{"formula": "Mn2Mo3O8 (P63mc, Z = 2, 298 K, X-ray powder diffraction)", "source": "lab-measured", "cell volume V [Å³]": 299}
{"formula": "BaCuSi4O10 (P4/ncc, 64 atoms per cell, diffraction)", "source": "lab-measured", "cell volume V [Å³]": 895}
{"formula": "Ba3YB9O18 (P63/m, Z = 2, 293 K, diffraction)", "source": "lab-measured", "cell volume V [Å³]": 757}
{"formula": "Sr2NbCrO6 (Fm-3m, Z = 4)", "source": "lab-measured", "cell volume V [Å³]": 491}
{"formula": "H6C2O (Pc, Z = 4, 87 K, diffraction)", "source": "lab-measured", "cell volume V [Å³]": 299}
{"formula": "Ni2MnSn (D0_3, Fm-3m, Z = 4)", "source": "lab-measured", "cell volume V [Å³]": 222}
{"formula": "PbAs2O6 (PbSb2O6 type, P-31m, 9 atoms per cell)", "source": "lab-measured", "cell volume V [Å³]": 113}
{"formula": "Mg5Ga2 (Ibam, Z = 4, diffraction)", "source": "lab-measured", "cell volume V [Å³]": 579}
{"formula": "BiSc (NaCl type, Fm-3m, 8 atoms per cell)", "source": "lab-measured", "cell volume V [Å³]": 211}
{"formula": "SmPd2Al3 (P6/mmm, 6 atoms per cell, single crystal, 20 K, single-crystal neutron diffraction)", "source": "lab-measured", "cell volume V [Å³]": 106}
{"formula": "TmAgTe2 (P-421m, Z = 2, polycrystal, powder XRD)", "source": "lab-measured", "cell volume V [Å³]": 227}
{"formula": "Au6Hg5 (P63/mcm, 22 atoms per cell, synthetic)", "source": "lab-measured", "cell volume V [Å³]": 430}
{"formula": "CaPdIn2 (Cmcm, Z = 4, single crystal, single-crystal X-ray diffraction)", "source": "lab-measured", "cell volume V [Å³]": 360}
{"formula": "GdF3 (Pnma, Z = 4, 295 K, powder XRD)", "source": "lab-measured", "cell volume V [Å³]": 202}
{"formula": "SrFeO3 (perovskite, Pm-3m, 5 atoms per cell)", "source": "lab-measured", "cell volume V [Å³]": 58}
{"formula": "ZnC2O2N8H4 (C2/c, Z = 4, 153 K, diffraction)", "source": "lab-measured", "cell volume V [Å³]": 690}
{"formula": "YbFe2 (C15 Laves, Fd-3m, 24 atoms per cell, X-ray diffraction)", "source": "lab-measured", "cell volume V [Å³]": 380}
{"formula": "Sc2FeB2Rh5 (P4/mbm, Z = 2, diffraction)", "source": "lab-measured", "cell volume V [Å³]": 263}
{"formula": "Cu2ZnSnS4 (I-4, 16 atoms per cell)", "source": "lab-measured", "cell volume V [Å³]": 323}
{"formula": "YNbO4 (fergusonite-(Y), scheelite type, I41/a, 24 atoms per cell)", "source": "lab-measured", "cell volume V [Å³]": 290}
{"formula": "CrB2 (θ, AlB2 type, P6/mmm, Z = 1)", "source": "lab-measured", "cell volume V [Å³]": 23}
{"formula": "SrAuBi (P63mc, 6 atoms per cell, single crystal, 110 K, synchrotron single-crystal X-ray diffraction)", "source": "lab-measured", "cell volume V [Å³]": 171}
{"formula": "VO (NaCl type, Fm-3m, 8 atoms per cell, 298 K)", "source": "lab-measured", "cell volume V [Å³]": 68}
{"formula": "LaOI (P4/nmm, 6 atoms per cell)", "source": "lab-measured", "cell volume V [Å³]": 157}